First-principles data

1. SrMgSbF [P4/nmm], C on Sb's site: r²SCAN with HSE06 band edges unpaired electrons (charge 0) 1, unpaired electrons (charge -1) 0.00
2. wurtzite-derived MnGeN2: r2SCAN field gradient Vzz (Mn) 1.99 ×10²¹ V/m², field gradient's asymmetry (Mn) 0.88, quadrupole coupling size (Mn) 15.9 MHz, highest NQR line (Mn) 4.29 MHz, field gradient Vzz (Ge) -0.79 ×10²¹ V/m², field gradient's asymmetry (Ge) 0.83
3. hilgardite-type Pb2B5O9Br: r2SCAN elastic constant (C44) 60.2 GPa, elastic constant (C55) 51.8 GPa, elastic constant (C66) 19.2 GPa
4. (211)-oriented Rb2HgAsBr6 surface [No. 225]: r2SCAN surface energy 0.06 J/m²
5. Li4RaAs2 [No. 166]: r2SCAN distance to the next valence band 0.00 eV
6. C17H18N2O2 [No. 2]: r²SCAN+rVV10 electrons per atom (filled shells, N 2p) 3.4, band centre from the valence band top (filled shells, N 2p) -5.48 eV
7. W2Mo7Pt3 [No. 6], substitutional zirconium on the tungsten site (Zr_W) (site 2 of 2), 1 in 4: r2SCAN substitution energy -0.59 eV
8. α-Zn2V2O7: r2SCAN electronic permittivity 4.15, ionic permittivity 5.29, refractive index 2.04, birefringence 0.058, reflectance below the gap 0.117, electronic polarisability 17.7 Å³ per formula unit
9. Y4CoAu3 [No. 123]: r2SCAN mean Bader charge (Y) 1.66 e, mean Bader charge (Co) -1.46 e, mean Bader charge (Au) -1.72 e
10. TaCrPt6 [No. 123]: r2SCAN quadrupole coupling size (Cr) 8.13 MHz, highest NQR line (Cr) 4.06 MHz
11. BaAl2SiS6 [No. 1]: r2SCAN vibrational free energy (50 K) 49 meV/atom, vibrational free energy (100 K) 45 meV/atom, vibrational free energy (200 K) 30 meV/atom, vibrational free energy (298 K) 7 meV/atom, vibrational free energy (600 K) -105 meV/atom, vibrational free energy (1000 K) -312 meV/atom
12. Cu [Im-3m]: r2SCAN volume 11.5 Å³ per atom [expt.: Cu (Fm-3m): volume = 11.81 Å³/atom (diffraction)]